Simulation summary

La₃Mn₂O₇ in I4/mmm, tetragonal
functional: mBEEF
net magnetic moment: 0.7 μB/atom

RuB3 in P21/m
functional: r²SCAN
net magnetic moment: 0.0 μB/atom

VPtAl in P6₃/mmc, hexagonal, fixed MnPtAl cell
functional: GGA-PBEsol
net magnetic moment: 0.1 μB/atom

K₂LiMnCl₅ in Cmc2₁, orthorhombic
functional: r2SCAN+U+rVV10
net magnetic moment: 0.0 μB/atom

La₃Ni₄Al₄ in I-43m, cubic
functional: r²SCAN
net magnetic moment: 0.1 μB/atom

FePt (iron platinum) in Pm-3m, cubic
functional: SCAN+rVV10
remark: not the ground state
net magnetic moment: 1.8 μB/atom
measured: FePt (P4/mmm): net moment = 1.7 μB/atom

Li3Zr8N12 in Cmmm
functional: r²SCAN
net magnetic moment: 0.0 μB/atom

Gd₂Zr₂O₇ (gadolinium zirconate) in C2/m, monoclinic
functional: r²SCAN
net magnetic moment: 0.0 μB/atom

RuNi₂Cu₅ in C2/m, monoclinic
functional: GGA-PBEsol
net magnetic moment: 0.2 μB/atom

NiRhIn₂ in Fm-3m, cubic
functional: r2SCAN+rVV10
net magnetic moment: 0.0 μB/atom

Fe₂P₃O₁₀ in P2₁/m, monoclinic
functional: r2SCAN+U
net magnetic moment: 0.0 μB/atom

Rb₂Cu(CO₃)₂ in C2/m, monoclinic
functional: r2SCAN+U
net magnetic moment: 0.0 μB/atom

Ba₂IrNiO₆ in Fm-3m, cubic
functional: LDA
net magnetic moment: 0.4 μB/atom

Mn2IrSi in I-4m2
functional: r²SCAN
net magnetic moment: 0.0 μB/atom

UCuP2 in I4/mmm, +3% biaxial strain in the (001) plane
functional: GGA-PBEsol
net magnetic moment: 0.4 μB/atom
measured: unstrained UCuP2 (I4/mmm): saturation moment per atom = 0.245 μB (single crystal, magnetisation)

La2Cr2O5 in P42/m
functional: r2SCAN+U
net magnetic moment: 0.0 μB/atom

K3NaNp2O6 in C2/c
functional: r2SCAN+U
net magnetic moment: 0.5 μB/atom

Ca3Mg2V3O12 in I41/acd
functional: r2SCAN+U
net magnetic moment: 0.1 μB/atom

Ti₃FeRh₄ in C2/m, monoclinic
functional: r²SCAN
net magnetic moment: 0.4 μB/atom

InW₃O₉ in P6mm, hexagonal
functional: r2SCAN+U
net magnetic moment: 0.0 μB/atom

Sr₅Ru₂N₆ in C2/c, monoclinic
functional: r²SCAN
net magnetic moment: 0.0 μB/atom

Bi₈Ga₁₆WS₃₁ in P1, triclinic
functional: r2SCANh
net magnetic moment: 0.1 μB/atom

BaSr2Y2Cu2PtO10 in Cm
functional: r2SCAN+U
net magnetic moment: 0.0 μB/atom

zinc-blende mercury telluride
functional: r2SCAN+rVV10
net magnetic moment: 0.0 μB/atom

MnFe2Si in Fm-3m
functional: LDA
net magnetic moment: 0.7 μB/atom
measured: saturation moment per atom = 0.625 μB (isothermal magnetization at 100 K)

CoAl (cobalt aluminide) in Pmmn, orthorhombic
functional: v2-sregTM
net magnetic moment: 0.1 μB/atom

Ti3Te in Pm-3n
functional: r2SCAN+rVV10
remark: the magnetic order is undecided
net magnetic moment: 0.3 μB/atom

delta-dinickel silicide
functional: r²SCAN
net magnetic moment: 0.0 μB/atom

CuSeF in Pmn2₁, orthorhombic
functional: r²SCAN
net magnetic moment: 0.0 μB/atom

RbGeCl₃ (rubidium germanium chloride) in Pnma, orthorhombic
functional: r²SCAN
net magnetic moment: 0.0 μB/atom

TaPtAl in P6₃/mmc, hexagonal
functional: HSE06
net magnetic moment: 0.0 μB/atom

K₇CN₂ in C2/m, monoclinic
functional: GGA-PBEsol
net magnetic moment: 0.0 μB/atom